Computed values

compound & symmetry & system & measured & theory & result \\
\hline
NaLiBi2 & P4/mmm & - & - & r2SCAN meta-GGA & density 7.12 g cm⁻³; ΔE vs. competing phases 12 meV per atom; electronic DOS g(EF) 0.33 per eV per atom \\
MoEuO4Br & C2/m & - & - & the Hubbard-I limit (on PBEsol, with multiplets scaled to measurement) & valency of the lanthanide ion within Hubbard-I 3; ΔCT (occupied bands → 4f states) 2.5 eV \\
ZnNa2Br4 & Pmn2_1 & - & - & r2SCAN+rVV10 & formation energy from the elements -1.4 eV atom⁻¹ \\
LiBO2 & R-3m & - & LiBO2 (P21/c): optical gap 7.56 eV (vacuum-UV transmission cutoff) & PBE0 & calculated band gap 10.8 eV \\
Ga3Pt2 & P-3m1 & lattice fixed to that of Pt2Al3 & - & DFT-LDA & DOS near EF (about ±0.2 eV) 0.216 states/eV per atom \\
GaNiSr2 & Cmcm & - & - & r2SCAN meta-GGA & density 3.80 g cm⁻³; cohesive energy per atom 3.00 eV atom⁻¹ \\
TaLiO3 & Pnma & - & TaLiO3 (trigonal, R3c): density 7.454 g/cm³ (298 K, X-ray density) & r2SCAN meta-GGA & density 7.73 g cm⁻³; ΔE vs. competing phases 111 meV per atom; cohesive energy per atom 6.45 eV atom⁻¹ \\
tetragonal WO3 & P4/nmm & -0.8% biaxial strain in the (001) plane & unstrained WO3 (α (tetragonal), P4/nmm): a = 5.25, c = 3.915 Å (phase stable 720 to 900 C) & DFT-LDA & lattice parameter a 5.263 angstrom \\
IrBaSi & P2_13 & - & - & r2SCAN meta-GGA & incompressibility 84 GPa \\
WMoZn6N8 & Pm & biaxial ε∥ = +1%, (010) plane & - & DFT (PBEsol) & atomic volume 12 Å³/atom \\
B2 ZnNi & - & lattice fixed to that of NiAl & - & revPBE+SOC & calculated band gap 0.0 eV \\
GaInLu2O6 & P-6m2 & - & - & DFT (PBEsol) & c33 233.1 GPa; c44 81.59 GPa \\
Ruddlesden–Popper SnCs2I2Cl2 & - & - & optical gap 2.62 eV (powder, diffuse reflectance) & HSEsol & calculated min. direct gap 1.91 eV; calculated SOC-corrected band gap 1.73 eV; density 4.06 g cm⁻³; ΔE vs. competing phases -6 meV per atom \\
CaLiGe2 & Pnma & - & - & r2SCAN meta-GGA & net magnetic moment μ 0.0 μB/atom \\
Cr2Mn2NiSe6 & R-3 & - & - & r2SCAN meta-GGA & largest site-resolved magnetic moment 4.28 Bohr magnetons; E(lowest non-FM order) − E(FM) -75 meV per magnetic atom \\
BInN2 & I-42d & - & - & PET-OMat-S (machine-learned potential) & atomic volume 10 Å³/atom \\
Cu2SrSi2P2 & Immm & - & - & r2SCAN meta-GGA & atomic volume 19 Å³/atom \\
Pd2MnIn & Fm-3m & - & - & r2SCAN meta-GGA & formation energy from the elements -0.6 eV atom⁻¹ \\
IrLiH3 & Pm-3m & element: H & - & a learned potential, harmonic, on a structure that the potential relaxed and DFT didn't & minimum optical mode frequency at Γ from a machine-learning force field (MLFF, imaginary modes negative) 198 1/cm; ML-potential frequency of the top Gamma-point phonon excluding the LO shift 1847 1/cm; lowest phonon frequency at cell-doubling wavevectors from a machine-learning potential (negative if imaginary) -283 1/cm; most negative phonon frequency (MLIP, 0 if no imaginary modes) -283 1/cm; highest phonon wavenumber calculated with a machine-learning force field 2272 1/cm \\
BiLaS2Cl2 & Pmn2_1 & - & - & r2SCAN meta-GGA & formation energy from the elements -1.7 eV atom⁻¹ \\
infinite-layer NiLaO2 & - & - & - & r2SCAN meta-GGA & atomic volume 13 Å³/atom \\
gamma-MoC & P-6m2 & +0.75% uniaxial strain along [11-20] & - & PET-OMat-S (machine-learned potential) & atomic volume 10 Å³/atom \\
Ga2Al2Ca & P-3m1 & lattice fixed to that of CaAl2Si2 & - & r2SCAN meta-GGA & calculated band gap 0.0 eV \\
SnPd2Mg & Fm-3m & - & - & r2SCAN meta-GGA & electrical resistivity due to phonon scattering at 300 K in the direction of highest conductivity, calculated with r²SCAN 10.11 μΩ-cm; resistivity anisotropy ρ_max/ρ_min (r2SCAN) 1; phonon-limited electrical resistivity at 77 K from the Ziman formula 2.15 μΩ-cm; phonon-limited temperature coefficient of resistivity α (r2SCAN, 300 K) 0.344 % per K; Drude relaxation time at 300 K (r2SCAN) 8.5 fs; ħω_p (r²SCAN) 7.56 eV \\
3R-MoSSe & - & two-dimensional crystal, layer number N = 1 & - & PBE+D3(BJ) & energy of cleavage 0.6 J/m^2 \\
Ti2ScB6 & P6/mmm & - & - & PBEsol, fully quasi-harmonic & average linear CTE at 300 K from full quasi-harmonic PBEsol calculations 5.2 ppm/°C \\
Li2SO4 & P6_3/m & - & Li2SO4 (A): formation enthalpy -2.124 eV/atom (298 K) & r2SCAN+rVV10 & formation energy from the elements -2.0 eV atom⁻¹ \\
Hf2ZrS3Se3 & Cm & sheet, 3 layers & - & PBE+D3(BJ) & energy of cleavage 0.4 J/m^2 \\
CaGe2O5 & P-1 & - & - & G0W0 with the Wannier-Mott model (from r2SCAN) & lowest zero-momentum exciton energy EX (G0W0/BSE) 5.17 eV \\
rutile GeO2 & - & - & C44 161.5 GPa (single crystal, ultrasonics), Poisson's ratio 0.26 (tetragonal, isotropic average), longitudinal speed of sound 8.56 km/s (rutile, 298 K), transverse speed of sound 4.9 km/s (rutile, 298 K), Debye temperature 773.3 K (rutile, 293 K, from elastic constants, Hill average of single-crystal elastic constants, ultrasonic pulse) & DFT (PBEsol) & c44 142.0 GPa; maximum zone-centre vibrational frequency of the computational cell 817.1 1/cm; Hill-averaged Poisson ratio 0.258; longitudinal sound velocity vl (polycrystalline) 8.136 km/s; polycrystalline transverse sound velocity 4.649 km/s; θD from elastic constants 728.1 K \\
Co3NaS5 & Cmcm & - & - & r2SCAN meta-GGA & net magnetic moment μ 0.0 μB/atom \\
VAlO4 & F-43m & - & - & PBE0 & calculated band gap 5.8 eV \\